Calculated properties

With r2SCAN, we obtain for CaDyTiNbO4N2 (space group P21) a cell volume per atom of 11.9 Å^3/atom.
With r2SCAN+U, we obtain for CuCo(SO4)2 (space group P21/c) a cell volume per atom of 11.5 Å^3/atom.
With OFR2, we obtain for Cu2HgGeS3Se (space group Cm) a cell volume per atom of 20.4 Å^3/atom.
With r2SCAN, we obtain for the Pd-Cu-Ag compound Pd5CuAg4 (space group P4/mmm) a cell volume per atom of 15.4 Å^3/atom.
With r2SCAN, we obtain for strontium iridium silicide (SrIr2Si2) (space group Fddd) a cell volume per atom of 19.3 Å^3/atom.
With r2SCAN+rVV10, we obtain for arsenic triselenide (As2Se3) (space group P-1) a cell volume per atom of 27.7 Å^3/atom. Experimentally, As2Se3 (P21/c) has a volume of 25.62 Å³/atom (diffraction).
With r2SCAN+rVV10, we obtain for chromium gallium sulfide (CrGa2S4) (space group P-3m1) a cell volume per atom of 20.2 Å^3/atom.
Calculations on Sr4InGa3 (space group Pmm2) with r2SCAN yield a cell volume per atom of 32.6 Å^3/atom.
Calculations on lutetium cobalt germanide (LuCo2Ge2) (space group I4/mmm) ([001] axis strained uniaxially by +3%) with HSE06 yield a cell volume per atom of 15.2 Å^3/atom.
Calculations on cadmium mercury zinc telluride (Cd2HgZnTe4) (space group Pm) with r2SCAN yield a cell volume per atom of 33.6 Å^3/atom.
Calculations on La4RhO7 (space group C2/m) with r2SCAN yield a cell volume per atom of 15.5 Å^3/atom.
With PBEsol, we obtain for WNi2 (space group Cmcm) (+2% biaxial strain in the (001) plane) a cell volume per atom of 12.3 Å^3/atom.
Calculations on MgHf3N4 (space group Pm-3m) with LDA yield a cell volume per atom of 10.9 Å^3/atom.
Calculations on strontium tungsten oxide (SrW2O7) (space group P-1) (NM calculation) with r2SCAN yield a cell volume per atom of 14.0 Å^3/atom.
With PET-MAD-S 1.6 (machine-learned potential), we obtain for the Li-Mg-La-Pd compound LiMg3La2Pd4 (space group C222) a cell volume per atom of 20.9 Å^3/atom.
With r2SCAN, we obtain for PbGe4SiN8 (space group I-4) ([001] axis strained uniaxially by +0.8%) a cell volume per atom of 11.9 Å^3/atom.
With PBEsol, we obtain for RhB (space group P63/mmc) a cell volume per atom of 10.0 Å^3/atom.
Calculations on Ni3Au (space group P63/mmc) with r2SCAN yield a cell volume per atom of 12.4 Å^3/atom.
With r2SCAN, we obtain for BaSnSb2S6 (space group P21/m) a cell volume per atom of 24.5 Å^3/atom.
With r2SCAN+U, we obtain for chromium(II) oxide (CrO) (space group Cccm) a cell volume per atom of 11.8 Å^3/atom.
With r2SCAN+rVV10, we obtain for Ru2Br3Cl3 (space group Pm) a cell volume per atom of 24.2 Å^3/atom.
Calculations on the Fe-Co-Pt compound FeCo3Pt3 (space group Cm) with EAM (force field) yield a cell volume per atom of 12.5 Å^3/atom.
With r2SCAN, we obtain for copper indium nitride (Cu6In2N) (space group Fm-3m) a cell volume per atom of 13.3 Å^3/atom.
Calculations on LaCrSbO6 (space group Cc) with r2SCAN+U yield a cell volume per atom of 13.3 Å^3/atom.
With r2SCAN+rVV10, we obtain for Sc3SeI4Cl3 (space group P3m1) a cell volume per atom of 32.0 Å^3/atom.
With vdW-DF3-opt2, we obtain for CdI2-type zirconium diselenide a cell volume per atom of 24.9 Å^3/atom.
With rev-vdW-DF2, we obtain for tantalum tungsten selenide (TaW3Se8) (space group Imm2) ([100] axis strained uniaxially by +1%) a cell volume per atom of 21.0 Å^3/atom.
Calculations on nickel rhodium antimonide (Ni2RhSb) (space group P4/mmm) with r2SCAN yield a cell volume per atom of 13.5 Å^3/atom.
Calculations on ZrSc2Pt3Pd3In3 (space group Imm2) (biaxially strained by -1% in the (100) plane) with HISS yield a cell volume per atom of 17.3 Å^3/atom.
With r2SCAN+D3(BJ), we obtain for AuS2Cl (space group C2221) a cell volume per atom of 24.2 Å^3/atom.
With r2SCAN, we obtain for RbZn2BO3Cl2 (space group R32) (at 6 GPa) a cell volume per atom of 17.8 Å^3/atom.
With r2SCAN+rVV10, we obtain for C11H9FN2O2 (space group P-1) a cell volume per atom of 9.3 Å^3/atom.